{"compound": "CaSb2ZrO6", "space_group": "#146", "method": "TM", "formation energy per atom [eV per atom]": -2.35}
{"compound": "C9H5N3S", "space_group": "#2", "method": "r²SCAN+rVV10", "electron effective mass along a direction 13° from the reciprocal axis c* [mₑ]": 2.2, "electron effective mass me* (13° off the b-axis) [mₑ]": 7.3, "CB effective mass me* at 20° from the a* direction [mₑ]": 16}
{"compound": "tetragonal tungsten disilicide", "system": "dilute Rh impurity", "method": "r2SCAN", "remark": "it replaces W", "solution energy at the solubility limit [eV]": 1.71, "change in volume on solute incorporation [Å³ per solute atom]": -0.3}
{"compound": "Pt2V", "space_group": "#63", "method": "r2SCAN", "formation energy per atom [eV per atom]": -0.57, "experimental value": "Pt2V (Immm): formation enthalpy -111.6 kJ/mol (direct synthesis calorimetry at 1473 K)"}
{"compound": "Ba2RbSbO", "space_group": "#123", "method": "r2SCAN", "reciprocal of the direction-averaged inverse hole effective mass [mₑ]": 0.269}
{"compound": "In2CdGeAs4", "space_group": "#121", "system": "point defect Sb_Ge, growth conditions giving the lowest defect formation energy", "method": "r²SCAN+rVV10 with HSE06 band edges", "formation energy at the VBM for charge state +1 [eV]": 0.19, "formation energy at the VBM for charge state 0 [eV]": 0.66}
{"compound": "MgZn2S3", "space_group": "Cmc21", "system": "at 300 K", "method": "r2SCAN", "lattice contribution to the thermal conductivity along a within one grain of size 100 nm [W/m-K]": 5.0, "intragranular κ_lat along the b axis (grain size 100 nm) [W/m-K]": 5.5, "lattice thermal conductivity along the c axis within a single 100 nm grain [W/m-K]": 6.5}
{"compound": "dimanganese phosphide", "space_group": "#129", "system": "same cell size and shape as Mn2As", "method": "TASK", "total magnetic moment per atom [Bohr magnetons per atom]": 2.79}
{"compound": "Na2Sn3Cl8", "space_group": "C2/m", "method": "r²SCAN+rVV10", "energy above the hull (EAH) [meV/atom]": 81, "cohesive energy Ec [eV per atom]": 3.21, "volumetric mass density [g/cm³]": 3.11, "formation energy E_f calculated with spin–orbit coupling (SOC) [eV per atom]": -1.420}
{"compound": "Sr4GaSi3", "space_group": "Pmm2", "system": "+1% uniaxial strain along [001], other dimensions held", "method": "r2SCAN", "D(E) averaged from about 0.2 eV below to about 0.2 eV above EF [states/eV per atom]": 0.272, "elastic strain energy [meV/atom]": 0.541, "uniaxial stress (+ tensile, − compressive) [GPa]": 0.693}
{"compound": "BaMoO4", "space_group": "P21/m", "system": "electrons", "method": "HSE06+SOC", "remark": "The electrons are so heavy that they may hop rather than move in bands, which the calculation assumes", "S (300 K, doping 1e+18 cm⁻³) [μV/K]": -789, "S (300 K, doping 1e+19 cm⁻³) [μV/K]": -591, "S (300 K, doping 1e+20 cm⁻³) [μV/K]": -393, "S (300 K, doping 1e+21 cm⁻³) [μV/K]": -198}
{"compound": "CaIr2Zn5", "space_group": "Immm", "method": "r2SCAN", "Ca-3d N(EF) per eV per Ca atom": 0.33, "Ir-5d N(EF) per eV per Ir atom": 0.39, "Zn-3d N(EF) per eV per Zn atom": 0.010}
{"compound": "strontium orthotitanate", "space_group": "#14", "method": "r2SCAN", "position of the strongest Raman peak [cm^-1]": 778, "Raman peak area percent (strongest line)": 30, "Raman scattering efficiency S of the strongest mode [×10⁻⁹ per cm per sr]": 100, "total Raman scattering efficiency S [×10⁻⁹ per cm per sr]": 340, "average electronic contribution to the dielectric constant": 3.46, "experimental value": "Sr2TiO4 (I4/mmm): electronic permittivity 4.5 (powder, infrared reflectivity fit)"}
{"compound": "Sr2CoScPO3", "space_group": "P4/nmm", "system": "at 300 K", "method": "r2SCAN", "frequency at 50% cumulative lattice thermal conductivity for 100 nm grains [cm^-1]": 146, "frequency at 90% cumulative lattice thermal conductivity for 100 nm grains [cm^-1]": 407}
{"compound": "Ga7InN8", "space_group": "#8", "system": "point defect Vac_Ga, 2a site at x = 0.09, y = 0, z = 0.67, in equilibrium with the competing phases the host would decompose into", "method": "r²SCAN with HSE06 band edges", "remark": "further charges may be stable", "formation energy at the VBM for charge state +3 [eV]": 3.96, "formation energy at the VBM for charge state +2 [eV]": 4.70, "formation energy at the VBM for charge state +1 [eV]": 5.40, "formation energy at the VBM for charge state 0 [eV]": 6.95, "formation energy at the VBM for charge state -1 [eV]": 7.52, "formation energy at the VBM for charge state -2 [eV]": 9.27}
{"compound": "C5H6AgNO3", "space_group": "P21", "method": "r²SCAN+rVV10", "mean Bader charge on silver atoms [e]": 0.67, "mean Bader charge on carbon atoms [e]": 0.72, "mean Bader charge on oxygen atoms [e]": -1.24, "mean Bader charge on nitrogen atoms [e]": -1.32, "mean Bader charge on hydrogen atoms [e]": 0.13}
{"compound": "Al2Ga2Mg", "space_group": "#139", "method": "r2SCAN", "DOS at the Fermi level [per eV per atom]": 0.27}
{"compound": "InIr2Mg8", "space_group": "#12", "method": "r2SCAN", "dNN(Mg–Ir) [Å]": 2.58, "dNN(Mg–In) [Å]": 3.02}
{"compound": "non-crystalline Nb23.5Ga4.5Si2.1O69.8", "method": "r²SCAN+rVV10", "remark": "a learned potential made the glass; this method failed its lab check; its conductivities tend to be low", "κAF(300 K) [W/m-K]": 0.741, "thermal diffusivity coefficient at 300 K [mm²/s]": 0.355}
{"compound": "Y4GeO8", "space_group": "#62", "system": "point defect Vac_Ge, growth conditions giving the lowest defect formation energy", "method": "r²SCAN with HSE06 band edges", "defect formation enthalpy with the Fermi energy at midgap [eV]": 2.30}
{"compound": "Mg2Mo2TiZrC2", "space_group": "#156", "system": "(1,1) superlattice", "method": "PET-OMat-S (machine-learned potential)", "formation energy per atom [eV per atom]": -0.24}
{"compound": "a-Zr7B3", "method": "r2SCAN", "remark": "a learned potential made the glass", "gravimetric density [g/cm³]": 6.179, "average coordination number": 11.437, "mean bond length ⟨d⟩ [Å]": 2.926, "formation energy relative to the pure elements [eV per atom]": -0.209}
{"compound": "Au6HfSc5", "space_group": "#71", "method": "r2SCAN", "number of 3d electrons per scandium atom in filled states": 1.8, "Sc 3d-band center vs. EF (occupied states) [eV]": -2.40, "number of 5d electrons per hafnium atom in filled states": 3.2, "Hf 5d-band center vs. EF (occupied states) [eV]": -3.04, "number of 5d electrons per gold atom in filled states": 9.6, "Au 5d-band center vs. EF (occupied states) [eV]": -5.29}
{"compound": "Bi3MoO7", "space_group": "C2", "method": "r²SCAN+U", "log-log slope of magnetic moment versus volume": 0.03, "bulk modulus of elasticity [GPa]": 95.8}